First-principles data

Within SevenNet-l3i5 (machine-learned potential), W$_3$CP (Cmcm, #63) (remark: doubtful: it relaxed to a cell whose proportions differ from the given one's by over 8%) is found to have an atomic volume of 13.0 Å³/atom. Within r²SCAN+rVV10, ordered Zr$_{0.75}$Ti$_{0.25}$S$_2$ (R$\bar{3}$m, #166) is found to have an atomic volume of 22.6 Å³/atom. BaMgPd$_2$ intermetallic (R$\bar{3}$m, #166) was studied in DFT (r2SCAN), where its atomic volume equals 25.2 Å³/atom. ordered In$_{0.5}$Ga$_{1.5}$Te$_5$ (Cm, #8) was studied in HSE06+D3, where its atomic volume equals 33.5 Å³/atom. ordered Ba$_{0.5}$Sr$_{1.5}$ZrS$_2$Te$_2$ (Amm2, #38) was studied in hybrid DFT (HSE06), where its atomic volume equals 30.2 Å³/atom. Within DFT (PBEsol), SnCd$_2$HgS$_4$ (tin cadmium mercury sulfide) (I$\bar{4}$, #82) is found to have an atomic volume of 26.7 Å³/atom. Within vdW-DF-cx, cotunnite-type PbBr2 (Pnma) is found to have an atomic volume of 29.8 Å³/atom. In the lab, it shows a volume of 30.34 Å³/atom (diffraction). Within PBEsol, at 300 K with vibrations, on the crystal relaxed again in that, delta-MoN (P63mc) is found to have an atomic volume of 9.9 Å³/atom. Measurements on it find a volume of 10.01 Å³/atom (diffraction). Within DFT (r2SCAN), AgAu$_5$Sn$_6$ intermetallic (C2/m, #12) is found to have an atomic volume of 22.6 Å³/atom. Within r²SCAN+U, Rb2NaFeF6 (Fm-3m) is found to have an atomic volume of 15.1 Å³/atom. Experiment gives it a volume of 15.15 Å³/atom (293 K, diffraction). Within SG4, GeSbAs$_2$ (Cm, #8) (remark: doubtful: it relaxed to a cell whose proportions differ from the given one's by over 8%) is found to have an atomic volume of 21.6 Å³/atom. Within DFT (r2SCAN), KMgSbBr$_4$Cl$_2$ (C2, #5) is found to have an atomic volume of 33.0 Å³/atom. Within DFT (r2SCAN), L21 ScPd$_2$Ga is found to have an atomic volume of 15.9 Å³/atom. Measurements on it find a volume of 15.97 Å³/atom (diffraction). ScInGa$_2$Se$_6$ (scandium indium gallium selenide) (Imm2, #44) was studied in r²SCANh, where its atomic volume equals 25.0 Å³/atom. C$_4$H$_8$N$_2$O$_3$ (P2$_1$, #4) (external pressure of 2 GPa) was studied in HSE06+D3, where its atomic volume equals 7.4 Å³/atom. As measured, C4H8N2O3 (P21) at ambient pressure has a volume of 8.03 Å³/atom (90 K, diffraction). Bi2CoSnO6 (P21) was studied in r²SCAN+U+rVV10, where its atomic volume equals 12.9 Å³/atom. Cs2PtI4Cl2 (C2/m) was studied in DFT (r2SCAN), where its atomic volume equals 39.7 Å³/atom. S (C2/c) (at 2 GPa) was studied in r²SCAN+D3(BJ), where its atomic volume equals 22.6 Å³/atom. Experimentally, S (Fddd) at ambient pressure has a volume of 25.76 Å³/atom (298 K, diffraction). Within r²SCAN+U, CaNiO$_3$ (calcium nickel oxide) (P6$_3$/mmc, #194) is found to have an atomic volume of 10.9 Å³/atom. ordered ScAgCuIn$_{0.5}$Ga$_{0.5}$ (P$\bar{4}$m2, #115) (periodic 3/3 multilayer) was studied in DFT (PBEsol), where its atomic volume equals 16.5 Å³/atom. VNiSi (vanadium nickel silicide) (Pnma, #62) (-1% biaxial strain parallel to (010)) was studied in DFT (PBEsol), where its atomic volume equals 11.8 Å³/atom. Within DFT (r2SCAN), ordered ScSb$_{0.5}$As$_{0.25}$P$_{0.25}$ (P2/m, #10) is found to have an atomic volume of 22.4 Å³/atom. ScNi3 (Pm-3m) was studied in DFT (r2SCAN), where its atomic volume equals 12.4 Å³/atom. Within r²SCAN+rVV10, CrSbBi (C2/m, #12) is found to have an atomic volume of 23.4 Å³/atom. Within N12, AgCdBi intermetallic (C2/m, #12) is found to have an atomic volume of 24.7 Å³/atom. CoCu$_2$Al$_2$ intermetallic (Imm2, #44) was studied in PET-OMat-S (machine-learned potential), where its atomic volume equals 12.7 Å³/atom. Within DFT (r2SCAN), Ga$_7$N$_2$P$_5$ (I$\bar{4}$m2, #119) (uniaxially strained by +0.75% along [001]) is found to have an atomic volume of 17.4 Å³/atom. Within r²SCAN+rVV10, K$_3$La$_2$ThS$_6$ (potassium lanthanum thorium sulfide) (C2/m, #12) is found to have an atomic volume of 27.9 Å³/atom. Within DFT (r2SCAN), layered perovskite Sr$_2$Nb$_2$O$_7$ (Cmc2$_1$, #36) is found to have an atomic volume of 13.9 Å³/atom. In experiments on it, the volume is 13.58 Å³/atom (diffraction). Within DFT (PBEsol), KCu$_4$S$_3$ (potassium copper sulfide) (P4/mmm, #123) is found to have an atomic volume of 16.7 Å³/atom. VCoPt$_2$ intermetallic (P4/mmm, #123) was studied in DFT (r2SCAN), where its atomic volume equals 13.8 Å³/atom. ZnAgRhH$_6$ (zinc silver rhodium hydride) (F$\bar{4}$3m, #216) was studied in DFT (r2SCAN), where its atomic volume equals 8.2 Å³/atom.